Formula & Space group & Case & Theory & Remark & Highest-frequency Γ mode without LO–TO splitting [1/cm] & experiment \\
\hline
gallium antimonide (GaSb) & - & under biaxial strain of -0.8% in the (001) plane & PET-OMAD-S (machine-learned potential) & without LO-TO splitting & 218 & GaSb (F-43m): highest zone-centre phonon 226 cm⁻¹ (by Raman scattering, on a bulk sample) \\
SiO2 & C222 & - & r2SCAN & without LO-TO splitting & 1246 & SiO2 (P42/mnm): highest zone-centre phonon 966.2 cm⁻¹ (Raman) \\
NaGaAs & C2/m & +3.38% shear strain between [001] and [010] & rVV10 & without LO-TO splitting & 243 & - \\
half-Heusler PtScSb & F-43m & under biaxial strain of -2% in the (110) plane & r2SCAN & without LO-TO splitting & 248 & - \\
strontium zirconium oxide (SrZrO3) & Imma & - & PBEsol & without LO-TO splitting & 788 & - \\
Al3In3Sb2As4 & P3m1 & - & PBEsol & without LO-TO splitting & 356 & - \\
strontium gold germanide (Sr5Au4Ge) & P4/mmm & - & PBEsol & without LO-TO splitting & 141 & - \\
W-Co compound WCo & Pmma & under biaxial strain of -0.75% in the (001) plane & PBEsol & without LO-TO splitting & 273 & - \\
BiSb3Te6 & Cm & - & r2SCAN+rVV10 & without LO-TO splitting & 167 & - \\
Mg3AlB8 & P6/mmm & - & PBEsol & without LO-TO splitting & 872 & - \\
α-As2Te3 & - & +2% biaxial strain parallel to (001), zero out-of-plane strain & PET-MAD-S 1.6+D3(BJ) (machine-learned potential) & without LO-TO splitting & 197 & unstrained As2Te3 (alpha, monoclinic, C2/m): highest zone-centre phonon 200 cm⁻¹ (powder, 300 K, Raman spectroscopy) \\
Zr3Ir6Fe2Co & C2/m & - & PET-OMat-S (machine-learned potential) & without LO-TO splitting & 238 & - \\
lithium strontium manganese nitride (Li3SrMnN3) & R-3 & - & r2SCAN & without LO-TO splitting & 797 & - \\
Pt4AgTiCu4 & Pmmm & -3% biaxial strain in the (100) plane & EAM (force field) & doubtful: it relaxed to a cell whose proportions differ from the given one's by over 8%; without LO-TO splitting & 278 & - \\
Cd3Mg3Se5Te & P3m1 & - & r2SCAN & without LO-TO splitting & 322 & - \\
V7Ge & Pm-3 & - & PET-OMat-S (machine-learned potential) & without LO-TO splitting & 300 & - \\
Mo-Ru-Al compound MoRu3Al2 & P4/mmm & constrained to the MoRu3Si2 lattice & PBEsol & without LO-TO splitting & 367 & - \\
Y-Zr-Li compound YZrLi2 & Fm-3m & - & SevenNet-l3i5 (machine-learned potential) & without LO-TO splitting & 339 & - \\
HfFeNiSi2 & I-4m2 & - & PET-OMat-S (machine-learned potential) & without LO-TO splitting & 510 & - \\
La3Ga5GeO14 & P321 & - & r2SCAN & without LO-TO splitting & 772 & - \\
barium thorium selenide (Ba3ThSe7) & Imm2 & - & r2SCAN+rVV10 & without LO-TO splitting & 273 & - \\
ZnHg4S4Se & R3m & - & PBEsol & without LO-TO splitting & 309 & - \\
Ba4P2ClBr & P2/m & - & PET-OMAD-S+D3(BJ) (machine-learned potential) & without LO-TO splitting & 229 & - \\
tungsten vanadium carbide (WVC2) & P31m & - & PET-OMat-S (machine-learned potential) & without LO-TO splitting & 761 & - \\